r2SCAN run on ZrCo₂Zn (Fm3̄m) finished: average QTAIM atomic volume of Zr = 13.1 Å3, average QTAIM atomic volume of Co = 14.7 Å3, average QTAIM atomic volume of Zn = 13.2 Å3
r2SCAN run on HgCd₄O₅ (C2/m) finished: orbital-resolved DOS at EF for Hg 5d (eV⁻¹ per Hg atom) = 0.037, orbital-resolved DOS at EF for Cd 4d (eV⁻¹ per Cd atom) = 0.011, orbital-resolved DOS at EF for O 2p (eV⁻¹ per O atom) = 0.085
r2SCAN+rVV10 run on C₂₀H₁₄O₂ (P1̄) finished: average Bader charge of C = 0.07 e, average Bader charge of H = 0.07 e, average Bader charge of O = -1.18 e
a learned potential, at 300 K with vibrations, on a structure that the potential relaxed and DFT didn't run on BaMn2O(PO4)2 (Pnma) finished: MLIP atomic volume at 300 K with phonon contributions = 13.27 Å^3/atom
HSE06 run on Zn₂Ti₃O₈ (P4₃32), F_O, site multiplicity 24, Wyckoff letter e, coordinates 0.11 0.14 0.39 (remark: further charges may be stable) finished: (0/+1) donor level above the valence band = 3.88 eV, (0/+1) donor level below the conduction band = 0.54 eV
HSE06 with spin–orbit coupling run on Ru₃Al₂Si₃ (P1̄), holes finished: peak thermoelectric power factor per relaxation time at 300 K = 6.4 ×10¹⁰ W/(m K² s), peak thermoelectric power factor per relaxation time at 600 K = 19 ×10¹⁰ W/(m K² s), peak thermoelectric power factor per relaxation time at 900 K = 33 ×10¹⁰ W/(m K² s)
r2SCAN run on Cu₃MgCr₈Se₁₆ (R3m) finished: average Bader charge of Cu = 0.50 e, average Bader charge of Mg = 1.64 e, average Bader charge of Cr = 1.25 e, average Bader charge of Se = -0.82 e
r2SCAN run on CaGe₄O₉ (C2) finished: frequency of the most intense IR-active phonon = 749 cm^-1, IR intensity of the most intense mode = 1590 km/mol, total infrared absorption intensity = 9401 km/mol, wavenumber of the highest-lying longitudinal polar phonon = 937 cm^-1
r2SCAN run on K₂Y₄Cu₄Se₉ (C2/m) finished: bulk modulus B = 50 GPa
HISS+SOC run on HgBiP (R3m) (remark: doubtful: it relaxed to a cell whose proportions differ from the given one's by over 8%) finished: volume = 30.5 Å^3/atom
r2SCAN+rVV10 run on La6Bi3SbSe2 (C2/m) finished: normalized first moment of the occupied Bi 6p projected density of states about EF = -2.23 eV, antimony 5s occupation number per atom = 1.5, normalized first moment of the occupied Sb 5s projected density of states about EF = -9.28 eV, antimony 5p occupation number per atom = 3.7, normalized first moment of the occupied Sb 5p projected density of states about EF = -2.51 eV, selenium 4p occupation number per atom = 4.6
LDA run on V₅CrMn₆ (Immm) (remark: doubtful: it includes the strain energy of another functional's geometry) finished: ΔEf = -0.25 eV/atom
r2SCAN run on YbZn2P2 (P-3m1) finished: ΔEf = -0.86 eV/atom
r2SCAN run on γ-Nb₄N₃, at T = 600 K (remark: metallic, and in good metals electrons carry most of the heat; by r2SCAN, their part is 20 W/(m K) at 300 K; the lattice part leaves out scattering by electrons, so may be too high) finished: κph = 12 W/m·K, κ_lat without phonon-isotope scattering = 12 W/m·K, lattice thermal conductivity at a crystallite size of 100 nm = 10 W/m·K, lattice contribution to the thermal diffusivity = 3.7 mm²/s, volumetric heat capacity at constant volume = 3.26 MJ/(m³ K), mode-heat-capacity-weighted average anharmonic linewidth as a percentage of frequency = 0.87
r2SCAN run on ScFe₆Ge₄ (R3̄m) finished: logarithmic volume derivative of the magnetic moment = 0.66, incompressibility K = 139 GPa
r2SCAN run on Zr₃Ag₂B₄ (R3̄m) finished: total magnetic moment per atom = 0.00 μB per atom
PBE0 run on baddeleyite-type hafnium dioxide, Sn_Hf–Sr_Hf pair (remark: the host may rearrange around Sn_Hf–Sr_Hf(0)) finished: (−2/0) transition level above the valence band = 1.70 eV
r2SCAN run on Zr₄CuN₂ (Cmcm), Hᵢ finished: H–host binding energy for a single guest atom = 0.95 eV, ΔV on adding one H atom = 1.1 Å3, change in total magnetic moment of the cell on adding one H atom = 0.00 Bohr magnetons
r2SCAN run on AgScCr2O8·2H2O (P-1) finished: ΔE_hull = 0.0 meV atom⁻¹, cohesion energy = 4.58 eV/atom, mass per unit volume = 3.49 g/cm³
r2SCAN run on Ti2Pd3Au4 (C2/m) finished: bulk modulus B = 177 GPa
r2SCAN with spin–orbit coupling run on Ag₃SbSe₂S₂ (C2) (remark: The undoped crystal's own electrons and holes change the coefficient by 10 μV/K or more up to 10¹⁸ per cm³ at 600 K and up to 10¹⁹ at 900 K, and the second set's often at heavier doping and lower temperature too. Those values, of which some even have their sign reversed, hang on the gap, and on giving electrons and holes the same relaxation time. r2SCAN usually makes a gap too narrow. HSE06 gives these bands a gap of 1.07 eV) finished: undoped electrical conductivity over relaxation time at 300 K = 2.3e-05 ×10¹⁸ per Ω m s, undoped electrical conductivity over relaxation time at 600 K = 0.016 ×10¹⁸ per Ω m s, undoped electrical conductivity over relaxation time at 900 K = 0.19 ×10¹⁸ per Ω m s
r2SCAN+rVV10 run on C5H12N2S (C2/c) finished: mh* (∥ b) = 1.0 m₀, effective hole mass 4° away from the [101] direction = 1.5 m₀, mh* (25° from a) = 8.9 m₀
Stillinger-Weber (force field) run on Zn₅HgS₂Te₄ (P3m1) finished: polycrystalline shear modulus in the Voigt-Reuss-Hill approximation = 23.51 GPa, modulus of elasticity (Hill average) = 63.91 GPa, elastic modulus C11 = 112.5 GPa, elastic modulus C12 = 58.05 GPa, elastic modulus C13 = 61.21 GPa, elastic modulus C33 = 95.96 GPa
MS-B86bl run on Sc₅Si₂Sb (Fmmm), neutral Si_Sb, supercell of 32 atoms finished: electronic density of states near the Fermi level (within about 0.4 eV) = 1.106 states/eV per atom
r2SCAN run on NdCu₄Al₈ (I4/mmm) finished: unscreened intraband plasma energy = 4.46 eV, minimum unscreened plasma energy over polarizations = 4.38 eV, lowest plasmon energy = 16.01 eV, plasmonic FOM (−Re ε/Im ε) at 633 nm = 0.09, solar absorptance of an opaque sample = 34 %, luminous transmittance T_lum for a 10 nm thin film = 13 %
r2SCAN run on NaCrTe2 (P63mc) finished: volume = 26.4 Å^3/atom
r2SCAN run on alpha-calcium difluoride (remark: without LO-TO splitting) finished: top zone-centre optical mode = 328 cm^-1; vs experiment: highest zone-centre phonon = 320 cm⁻¹ (fluorite, Raman spectroscopy)
r2SCAN run on FeCo₄Ge (C2/m) finished: iron 3d occupation number per atom = 6.7, normalized first moment of the occupied Fe 3d projected density of states about EF = -3.39 eV, cobalt 3d occupation number per atom = 7.8, normalized first moment of the occupied Co 3d projected density of states about EF = -2.86 eV, germanium 4s occupation number per atom = 1.5, normalized first moment of the occupied Ge 4s projected density of states about EF = -10.04 eV
r2SCAN run on InGaSTe₂ (Cc), under biaxial strain of -1% in the (001) plane finished: lowest optical phonon frequency at Γ (imaginary shown as negative) = 40.14 cm^-1, average high-frequency dielectric constant = 7.385, mean long-wavelength refractive index = 2.717
SOGGA run on Sn₂GaSbS₅ (R3m) finished: electronic density of states near the Fermi level (within about 0.2 eV) = 0.178 states/eV per atom
r2SCAN with HSE06 band edges run on Ir₃Si₅ (P2₁/c), Vac_Ir, site multiplicity 4, Wyckoff letter e, coordinates 0.05 0.25 0.26 (remark: further charges may be stable) finished: emission FWHM at 300 K for hole capture in charge state -3 = 0.21 eV
r2SCAN+U run on Sr₂CoInO₅ (Cmc2₁), at T = 300 K finished: phonon frequency at 50% of cumulative κ_lat (grain size 100 nm) = 88 cm^-1, phonon frequency at 90% of cumulative κ_lat (grain size 100 nm) = 223 cm^-1